Simulation summary

According to HSE06, LaWN3 (lanthanum tungsten nitride) (Pm, No. 6) (remark: doubtful) has a theoretical band gap Eg of 0.6 eV. Experiment gives LaWN3 (R3c) a band gap of 1.2 eV (powder). According to r²SCAN, GdPt2In (P6_3/mmc, No. 194) has a cell volume per atom of 20 Å³/atom. At the r²SCAN level, Ba2InO3F (P4/nmm, No. 129) shows a mean force-constant self-term for Ba of 101 N/m, a mean force-constant self-term for In of 301 N/m, a mean force-constant self-term for O of 137 N/m and a mean force-constant self-term for F of 32 N/m. According to r²SCAN, TiTaAlC (P6_3mc, No. 186) has a carbon 2p occupation number per atom of 3.3 and a normalized first moment of the occupied C 2p projected density of states about EF of -4.26 eV.